First-principles data

HfNbC2 (P4/mmm) was studied in r2SCAN, where its θD^el equals 651.6 K.
Within r²SCAN+D4, P2H4Cl2 (Cm) is found to have a calculated density of 1.63 g/cm^3 and an energy relative to the most stable decomposition products of 71 meV per atom.
Within PBE, ZnCuIr3Li (P-6, #174) is found to have a net magnetic moment μ of 0.00 μB/atom.
IrRuP (F-43m, #216) (wavelength: 450, thickness: 10) was studied in PBEsol, from the optical spectrum, where its plasma frequency of the Drude term equals 8.19 eV.
Bi2RbF7 (Cm, #8) was studied in r²SCAN+rVV10, where its calculated density equals 6.06 g/cm^3 and its cohesive energy equals 3.94 eV atom⁻¹.
ZnSr2N2 (I4/mmm, #139) was studied in PBE+D3(BJ), where its calculated bandgap energy equals 0.83 eV.
Within r2SCAN, ordered PtTe0.25Se0.75 (P-42m, #111) is found to have a net magnetic moment μ of 0.00 μB/atom.
Cd7Pt2Ba (P6/mmm, #191) was studied in r2SCAN, where its net magnetic moment μ equals 0.00 μB/atom.
Within HSE06, AgNaAs2S4 (C2, #5) is found to have a calculated bandgap energy of 1.64 eV.
Within r²SCAN with the coupling to phonons, Os2BaP2 (I4/mmm, #139) is found to have a r2SCAN Sommerfeld coefficient of 5.01 mJ/(mol K²).
Within PBE, galena (PbS) (Fm-3m) is found to have a Poisson's ratio νH in the Hill approximation of 0.260, a longitudinal acoustic velocity (polycrystalline average) of 3.569 km s⁻¹, an isotropic aggregate VS of 2.032 km s⁻¹ and a θD^el of 224.1 K. As measured, it has a Poisson's ratio of 0.27 (polycrystal), a longitudinal speed of sound of 3.649 km/s (295 K, Voigt-Reuss-Hill average of measured elastic constants), a transverse speed of sound of 1910 m/s, or 1.91 km/s (NaCl type) and a Debye temperature of 227 K (200 K, calorimetric).
Within r²SCANh, InTlO2 (R-3m, #166) is found to have a formation energy per atom of -1.32 eV atom⁻¹.
Within PBEsol, HgF2 (Fm-3m) is found to have a lowest zone-center optical phonon frequency (negative if imaginary) of 193.4 cm-1.
The (101) surface plane of Fe2CaP2 (I4/mmm, #139) (10.7 Å thick film) was studied in PBE (remark: doubtful), where its WF equals 4.65 eV.
An ultrathin sheet of α-PtO2 (P-3m1, #164) (2 ML) was studied in rev-vdW-DF2, where its cleavage energy Ecl equals 0.39 J/m².
Within r2SCAN, Ir2InPS3 (Ima2, #46) is found to have a modulus of elasticity in shear of 47 GPa and a modulus of elasticity in tension of 125 GPa.